r2SCAN shifted to the HSE06 gap predicts that Ba2ScO3Br (space group P4/nmm) has a long-wavelength index of refraction of 1.93, a high-frequency dielectric constant of 3.74, a refractive index at a wavelength of 589 nm of 1.97, a birefringence in the long-wavelength limit of 0.031, a Δn at 589 nm of 0.034 and a νd of 38.
r2SCAN meta-GGA predicts that TiSi3O8 (space group P2/m) (+0.5% biaxial strain in the (001) plane) has a calculated minimum direct band gap of 1.586 eV.
r2SCAN meta-GGA predicts that a (11-20)-oriented La3FeSiS7 surface (space group P63) (terminated by a half layer of Fe2Si2S2, with 2 S beneath) has a magnetic moment within the atomic spheres of the uppermost Fe atoms of 2.77 Bohr magnetons.
rVV10 gives Ti3S2Te4 (space group P3m1) (at p = 4 GPa) an average volume per atom of 23.1 Å^3/atom.
r2SCAN+rVV10 gives Sc5MgSb6 (space group C2/m) a calculated band-gap energy of 0.00 eV.
r2SCAN meta-GGA predicts that Y2Ir2In (space group C2/c) has an electric field gradient Vzz at Y of 6.43 ×10²¹ V/m², an asymmetry parameter η of the Y EFG tensor of 0.78, an electric field gradient Vzz at In of -15.1 ×10²¹ V/m², an asymmetry parameter η of the In EFG tensor of 0.04, a size of the In NMR quadrupolar coupling CQ of 282 MHz and a highest nuclear quadrupole resonance frequency of indium of 47.0 MHz.
r2SCAN+rVV10 with HSE06 band edges predicts that a TaN (10-11) (P-62m) contact to NbO2 (100) (remark: this method failed a lab check: a barrier's change between two metals on one substrate) has an electron Schottky barrier of 0.71 eV and a hole Schottky barrier of 0.81 eV.
SCAN+rVV10 predicts that Na substituting for Zr in HfZrB4 (space group P6/mmm) (1 in 4) has a DOS within ~0.4 eV of EF of 0.134 states/eV per atom.
r2SCAN meta-GGA predicts that La2MgPdO6 (space group P21/c) has a C11 of 265 GPa, a C12 of 124 GPa, a C13 of 111 GPa, a C22 of 206 GPa, a C23 of 84.9 GPa and a C33 of 279 GPa.
r2SCAN meta-GGA gives CsCl-type ZrCu a shortest Zr–Cu bond length of 2.83 Å.
r2SCAN meta-GGA gives TiNbO4 (space group P21) a ρ of 5.50 g/cc, an energy above the convex hull of competing phases of 30 meV per atom, an E_coh of 6.76 eV atom⁻¹ and a N(EF) of 0.24 per eV per atom.
rev-vdW-DF2 gives Nb2SSeTe2 (space group P3m1) a DOS within ~0.2 eV of EF of 0.932 states/eV per atom, an elastic stiffness constant C11 of 125.5 GPa, an elastic stiffness constant C12 of 35.34 GPa, an elastic stiffness constant C13 of 18.00 GPa, an elastic stiffness constant C33 of 45.89 GPa and an elastic stiffness constant C44 of -8.11 GPa.
HSE06+BSE predicts that Cu2BiSbS2F4 (space group Amm2) has a 589 nm reflectivity of 19.66 % and a refractive index at a wavelength of 589 nm of 2.593.
r2SCAN meta-GGA predicts that K3NaCu2F9 (space group P-3m1) has an E_hull of 21 meV per atom, an E_coh of 3.81 eV atom⁻¹ and a ρ of 3.64 g/cc.
r2SCAN with spin–orbit coupling gives RbLiGeF6 (space group P312) a valence-band spin splitting of 3 meV and a conduction-band spin splitting Δc of 0.00 meV.
r2SCAN meta-GGA gives a (010)-oriented KAgGa2O4 surface (space group Pc) a surface formation energy of 0.78 J/m^2.
r2SCAN meta-GGA predicts that YPt2Cu (space group P4/mmm) has an incompressibility of 156 GPa.
r2SCAN+rVV10 gives C11H15ClN4O (space group P-1) a mean Bader charge on carbon atoms of 0.46 e, a mean Bader charge on hydrogen atoms of 0.10 e, a mean Bader charge on oxygen atoms of -1.19 e, a mean Bader charge on nitrogen atoms of -1.31 e and a mean Bader charge on chlorine atoms of -0.23 e.
GGA-PBEsol predicts that Sr2CaInC (space group P4/mmm) has a lowest q = 0 optical phonon frequency ν_opt (minus sign if imaginary) of 52.25 1/cm.
r2SCAN meta-GGA gives Pt5Pd2Zn (space group I4/mmm) (under biaxial strain of +2.4% in the (100) plane) (remark: doubtful) a strain-induced change in total energy of 10.11 meV per atom.
r2SCAN+rVV10 with HSE06 band edges predicts that R-3 MgPdF6(11-20) on R-3c TeO3(11-20), fit 4 has a valence band offset Ev(MgPdF6) − Ev(TeO3) of -0.658 eV and a conduction band offset Ec(MgPdF6) − Ec(TeO3) of 0.432 eV.
r2SCAN meta-GGA predicts that HfGe (space group Cmcm) (remark: doubtful) has an average Fermi velocity of 4.338 10⁵ m/s.
r2SCAN, Reuss's bound at 300 K predicts that scheelite-type BaMoO4 has an incompressibility of 60 GPa. Experiment gives it a bulk modulus of 56 GPa (scheelite, high-pressure synchrotron powder X-ray diffraction).
r2SCAN+U gives double perovskite Ca2CrReO6 a 3d-projected local density of states at the Fermi level per eV per calcium atom of 0.015, a 3d-projected local density of states at the Fermi level per eV per chromium atom of 0.030, a 5d-projected local density of states at the Fermi level per eV per rhenium atom of 0.74 and a 2p-projected local density of states at the Fermi level per eV per oxygen atom of 0.081.